Calculated properties

With r2SCAN, we obtain for HfZrON2 (I4mm) (at 300 K) a frequency below which phonons contribute 50% of κL in 100 nm grains of 87 cm-1 and a frequency below which phonons contribute 90% of κL in 100 nm grains of 446 cm-1. With MS-PBEl, we obtain for ZrNbN2 (P-6m2, hexagonal) a ΔHf of -1.33 eV per atom. With PBEsol, we obtain for L12 Pd3Ti (remark: doubtful: the average over energy may be far from the value at the Fermi level itself, and can even change the other way) a DOS within ~0.4 eV of EF of 0.884 states/eV per atom. Calculations on Cu2Al2SeS3 (C2) with r2SCAN yield a C46 of -0.3 GPa. In experiments on CdSO4 (Pmn21), the volume is 12.12 Å³/atom (diffraction). With PET-MAD-S 1.6+D3(BJ) (machine-learned potential), we obtain for alpha-cadmium sulfate (Pmn21, orthorhombic) a mean atomic volume of 12.1 Å3/atom. With HSE06, we obtain for Fe2Ni7Si3O16 (R3m, rhombohedral) a theoretical minimum direct band gap of 3.03 eV. Calculations on ordered Al1.5In0.5SiO5 (Pnn2, orthorhombic) with SevenNet-l3i5 (machine-learned potential) yield a mean atomic volume of 11.9 Å3/atom. With r2SCAN, we obtain for ZnCaNa2As2 (Pmc21, orthorhombic) an electron effective mass of 0.11 m₀. Calculations on BeCN2 (I-4m2, tetragonal) (ε_biax = +3% in the (001) plane) with optB86b-vdW yield a mean atomic volume of 10.0 Å3/atom. Calculations on In5Rh6La (Cmmm, orthorhombic) with r2SCAN yield a lanthanum 5d density of states at the Fermi energy per eV per lanthanum atom of 0.25, a lanthanum 4f density of states at the Fermi energy per eV per lanthanum atom of 0.024, a rhodium 4d density of states at the Fermi energy per eV per rhodium atom of 0.38, an indium 5s density of states at the Fermi energy per eV per indium atom of 0.028 and an indium 5p density of states at the Fermi energy per eV per indium atom of 0.18. With HSE06, we obtain for In2Cs3Cl9 (R-3c, rhombohedral) a theoretical minimum direct band gap of 4.94 eV and a bandgap calculated with spin–orbit coupling (SOC) of 4.94 eV. Calculations on a (001) slab of Mg2Si5N8 (Cc, monoclinic) (top layer Si, then N, from the bulk band edges) with r2SCAN yield a valence band maximum below the vacuum level of 5.90 eV. With r2SCAN+U shifted to the HSE06 gap, we obtain for MoBiF6 (R-3, rhombohedral) a static refractive index n(0) of 1.69, an optical dielectric constant of 2.85, a 589 nm refractive index of 1.72, a static electronic birefringence of 0.023, a birefringence at 589 nm of 0.025 and a Vd of 28. With r2SCAN+rVV10 and r2SCAN, we obtain for Tm2BaS4 (Pnma, orthorhombic) a Fröhlich polaron constant α of conduction electrons of 1.49, a stabilisation energy of the electron polaron of 56 meV, an electron polaron effective mass of 0.64 m₀, a Fröhlich polaron coupling constant for holes of 2.18, a hole-polaron binding energy Eb of 83 meV and a polaron mass for holes of 1.7 m₀. Calculations on Ag2SnBi (P4/mmm) with r2SCAN yield a mean Ag Bader volume of 20.8 Å^3, a mean Sn Bader volume of 23.4 Å^3 and a mean Bi Bader volume of 28.2 Å^3. Calculations on Sn6Fe6Zr (P6/mmm, hexagonal) with r2SCAN+DMFT at 600 K with a fixed double counting yield a proportion of states on the magnetic ions at the poorer edge of the DMFT band gap, defined as 0 if the gap is absent or set by a broad band of 0.00 %. With r2SCAN, we obtain for CdRh2La2 (P4/mbm, tetragonal) a density of states at the Fermi level of 0.66 per eV per atom. With r2SCAN + spin-orbit coupling, we obtain for PbSb2O6-type CaSb2O6 (P-31m) a magnitude of the valence-band spin splitting of 0.00 meV, a valence-band spin-splitting strength αv of 0.00 eV Å, a conduction-band spin splitting of 0.00 meV and a k-linear conduction-band spin-splitting coefficient of 0.00 eV Å. With r2SCAN+rVV10, we obtain for AlTlCs2As2 (Ibam, orthorhombic) a principal EFG component Vzz at the Al site of 0.39 ×10²¹ V/m², a η of the EFG at Al of 0.22, an absolute value of the nuclear quadrupole coupling constant of aluminum of 1.37 MHz, a highest-frequency Al NQR line of 0.406 MHz, a principal EFG component Vzz at the As site of 3.26 ×10²¹ V/m² and a η of the EFG at As of 0.93. With HSE06 + spin-orbit coupling, we obtain for TlAu3Rb2 (Pmma, orthorhombic) a Sa (undoped, 300 K) of 10 μV K⁻¹, a Sa (undoped, 600 K) of 25 μV K⁻¹, a Sa (undoped, 900 K) of 32 μV K⁻¹, an undoped thermopower at 300 K with ∇T along b of -18 μV K⁻¹, an undoped thermopower at 600 K with ∇T along b of -36 μV K⁻¹ and an undoped thermopower at 900 K with ∇T along b of -54 μV K⁻¹. With r2SCAN+rVV10, we obtain for Pu3Br7Cl (P3m1, trigonal) a density of states at the Fermi level of 0.77 per eV per atom. Calculations on OsSbTe (P21/c, monoclinic) with r2SCAN yield a compression modulus of 132 GPa. Calculations on InAg2SbSe4 (Fmm2, orthorhombic) with r2SCAN yield a mean atomic volume of 27.9 Å3/atom. Calculations on the (100) surface of MnIr2Te6 (C2/m) (ending in Te over Ir) with r2SCAN yield an average surface stress (fxx + fyy)/2 (positive in tension) of 1.2 N/m. Calculations on C12H12CrO6 (R3c) with r2SCAN+rVV10 yield an in-plane electron effective mass m*ab of 31 m₀ and an electron effective mass along [001] of 4.6 m₀. Calculations on CuSnP (P-6m2) with r2SCAN yield a principal EFG component Vzz at the Cu site of 6.53 ×10²¹ V/m², a η of the EFG at Cu of 0.00, an absolute value of the nuclear quadrupole coupling constant of copper of 34.7 MHz, a highest-frequency Cu NQR line of 17.4 MHz, a principal EFG component Vzz at the Sn site of 4.68 ×10²¹ V/m² and a η of the EFG at Sn of 0.00. Calculations on Ga2Al2P3N (P3m1) with HSE06 (remark: doubtful: it includes the strain energy of another functional's geometry) yield a ΔHf of -0.47 eV per atom. With r2SCAN + spin-orbit coupling, we obtain for Na2Ga2SiS6 (Fdd2) a magnitude of the valence-band spin splitting of 0.00 meV and a conduction-band spin splitting of 0.00 meV. As measured, unstrained AgSbS2 (C2/c) has a volume of 23.17 Å³/atom (diffraction). Calculations on monoclinic silver antimony sulfide (C2/c, monoclinic) (ε_biax = +2.4% in the (100) plane) with PET-OMat-S (machine-learned potential) yield a mean atomic volume of 25.2 Å3/atom. With r2SCAN + spin-orbit coupling, we obtain for holes in hexagonal dysprosium hydroxide (P63/m, hexagonal) a thermopower at 600 K for a doping level of 1e+18 cm⁻³ of 639 μV K⁻¹, a thermopower at 600 K for a doping level of 1e+19 cm⁻³ of 442 μV K⁻¹, a thermopower at 600 K for a doping level of 1e+20 cm⁻³ of 252 μV K⁻¹ and a thermopower at 600 K for a doping level of 1e+21 cm⁻³ of 115 μV K⁻¹. With r2SCAN+rVV10, we obtain for Ca4Bi2O (I4/mmm) a theoretical minimum direct band gap with spin-orbit coupling of 0.95 eV. Calculations on PuAgKBr6 (P-31c, trigonal) with r2SCAN+rVV10 yield a magnetization M of 0.00 μB per atom.